Calculated properties

| Formula | Symmetry | Case | experimental value | Method | Result |
|---|---|---|---|---|---|
| tetragonal TiNb₄Sn₂Si | I4/mcm | - | - | PBEsol | crystallographic density Dx 8.14 g/cm³; N(EF) 0.52 per eV per atom |
| NP-LaPtSn | - | element: Sn | - | PBEsol, harmonic | single-axis r.m.s. vibration amplitude of tin at 298 K calculated with the PBEsol functional 0.087 Å |
| orthorhombic MgSnAsP | I2₁2₁2₁ | - | - | HSE06 | theoretical E_gap 1.72 eV |
| cubic K₃Sb | Fm-3m | - | band gap 1.4 eV (cubic, p-type) | PBE | theoretical minimum direct energy gap 0.800 eV |
| tetragonal NiTeO₄ | I4₁md | - | - | r2SCAN+U | decomposition energy (negative if stable) 35 meV atom⁻¹ |
| CoZrF6 | P-1 | - | - | r2SCAN+U | ΔHf -3.40 eV per atom |
| tetragonal Ba₆Pb₂Bi | I4mm | - | - | PBEsol | volume per atom 45.1 A^3/atom |
| cubic K₃LiI₄ | Pm-3m | - | - | rSCAN | theoretical E_gap 4.11 eV |
| tetragonal NdRe₆Si₂ | P4/mmm | - | - | r2SCAN | volume per atom 16.3 A^3/atom |
| tetragonal NiAl | P4/mmm | fixed TiAl cell | - | PBEsol | wavenumber of the lowest-lying optical phonon at the Brillouin zone centre (negative if imaginary) 46.23 cm^-1 |
| D0a NbNi₃ | - | - | - | r2SCAN | DOS near EF (about ±0.2 eV) 0.623 states/eV per atom |
| rhombohedral BaTiO₃ | - | under uniaxial strain of +3% in the [0001] direction | unstrained BaTiO3 (R3m): volume 12.84 Å³/atom (diffraction) | PET-MAD-S 1.6 (machine-learned potential) | volume per atom 13.4 A^3/atom |
| 2H-CuInO₂ | P6₃/mmc | - | - | HSE06 | theoretical minimum direct energy gap 2.642 eV |
| cubic LiZnSb | - | - | - | PBE | volume per atom 21.9 A^3/atom |
| orthorhombic PdI₂Br | Fddd | - | - | r2SCAN+rVV10 | crystallographic density Dx 6.17 g/cm³; decomposition energy (negative if stable) 1 meV atom⁻¹; cohesive energy per atom 2.46 eV per atom |
| zinc-blende BeS | - | - | band gap 5.5 eV | HSE06@PBE | theoretical E_gap 4.07 eV |